Formula, Symmetry, Functional, Vibrational entropy at 50 K [J/(mol K)], Vibrational entropy at 100 K [J/(mol K)], Vibrational entropy at 200 K [J/(mol K)], Vibrational entropy at 298 K [J/(mol K)], Vibrational entropy at 600 K [J/(mol K)], Vibrational entropy at 1000 K [J/(mol K)], experimental value
yttrium indium selenide YIn3Se4, R-3m, r²SCAN+rVV10, 72.0, 166.4, 290.4, 367.2, 504.8, 606.4, -
GaSbO4, Cmmm, r²SCAN, 3.6, 18.6, 59.4, 97.2, 183.6, 255.6, -
indium aluminum vanadium oxide In2AlVO6, R3, r²SCAN+U, 8, 35, 106, 173, 321, 443, -
barium palladium sulfide Ba6PdS5, C2/m, r²SCAN+rVV10, 78, 206, 385, 498, 703, 856, -
BiAuO3, Pbcm, r²SCAN, 18.5, 47.5, 96.5, 134.0, 212.0, 273.5, -
Mg3V2Al18 intermetallic, Fd-3m, r²SCAN, 21, 122, 366, 557, 934, 1221, -
silver cadmium aluminum telluride AgCdAlTe3, Cm, r²SCAN+rVV10, 57.0, 120.6, 207.0, 263.4, 365.4, 441.0, -
lithium erbium sulfide LiErS2, R-3m, r²SCAN, 10.8, 36.8, 86.0, 121.2, 188.0, 238.4, -
ordoñezite (zinc antimonate) (ZnSb2O6), -, r²SCAN, 7.2, 33.3, 98.1, 156.6, 288.0, 396.0, -
barium iridium tantalum oxide Ba2IrTaO6, Fm-3m, r²SCAN, 16, 62, 154, 228, 381, 503, -
low-temperature libethenite (copper hydroxyphosphate) (Cu2(PO4)(OH)), -, r²SCAN, 12.6, 42.3, 101.7, 153.0, 271.8, 373.5, "Cu2(PO4)(OH) (Pnnm): standard entropy = 167.6 J/(mol K) (powder, 298.15 K, relaxation calorimetry 2-300 K)"
rock-salt calcium selenide (CaSe), -, r²SCAN+rVV10, 6.0, 22.6, 50.2, 68.6, 102.6, 127.8, "standard entropy = 69.9 J/(mol K) (B1, 298 K)"
inverse spinel nickel gallate (NiGa2O4), P4_122, r²SCAN+U, 3.5, 21.0, 69.3, 115.5, 219.1, 303.8, NiGa2O4 (Fd-3m): standard entropy = 130.2 J/(mol K) (298 K)
Ba6Sc2Al4O15, P2/c, r²SCAN, 51, 176, 416, 610, 1018, 1345, -
indium aluminum nitride InAl3N4, Cm, r²SCAN, 4.0, 18.4, 60.8, 104.8, 213.6, 308.0, -
scandium aluminum vanadium oxide ScAlV2O6, P1, r²SCAN+U, 3, 21, 82, 146, 292, 412, -
magnesium iron oxide Mg3Fe2O7, Cmc2_1, r²SCAN+U, 6, 32, 115, 196, 374, 520, -
o-B12C2Mg, -, r²SCAN, 2, 8, 40, 88, 250, 412, -
Er2(C2O4)(HPO3)2·4H2O, P-1, r²SCAN, 39, 129, 303, 447, 783, 1086, -
orthorhombic FeMnP, Pnma, r²SCAN, 2.4, 14.1, 43.8, 67.8, 116.1, 153.3, -
manganese iron oxide MnFe3O5, Cmcm, r²SCAN+U, 8.1, 37.8, 112.5, 178.2, 317.7, 428.4, -
stannite Cu2CdSnS4, I-42m, r²SCAN, 39.2, 100.8, 200.0, 270.4, 404.0, 504.8, -
Rb2NaGaF6, Fm-3m, r²SCAN, 27, 91, 203, 286, 449, 574, -
zirconium lead selenide Zr5Pb3Se, P6_3/mcm, r²SCAN, 42.3, 129.6, 260.1, 344.7, 498.6, 612.0, -
yttrium copper cobalt oxide YCu3Co4O12, Im-3, r²SCAN+U, 6, 48, 170, 292, 578, 816, -
Ca2AlCrO5, Ima2, r²SCAN+U, 5.4, 28.8, 94.5, 153.9, 287.1, 395.1, -
K2Zn2Si8O19, C2, r²SCAN, 46, 152, 363, 539, 952, 1308, -
HfO8Si2Zr, I-4m2, r²SCAN, 6, 32, 107, 176, 340, 480, -
calcium silver phosphide CaAgP, P-62m, r²SCAN, 12.0, 36.0, 75.9, 102.9, 153.6, 191.4, -
zavaritskite (BiOF), P4/nmm, r²SCAN, 11.4, 33.0, 68.4, 93.9, 143.1, 180.9, -
selenium dioxide (SeO2), P2_12_12_1, r²SCAN+rVV10, 7.8, 21.9, 48.0, 68.7, 113.1, 149.1, SeO2 (P42/mbc): standard entropy = 67 J/(mol K) (298 K)
BaLa2MnSe5, I4/mcm, r²SCAN+rVV10, 63.0, 162.0, 296.1, 380.7, 535.5, 648.9, -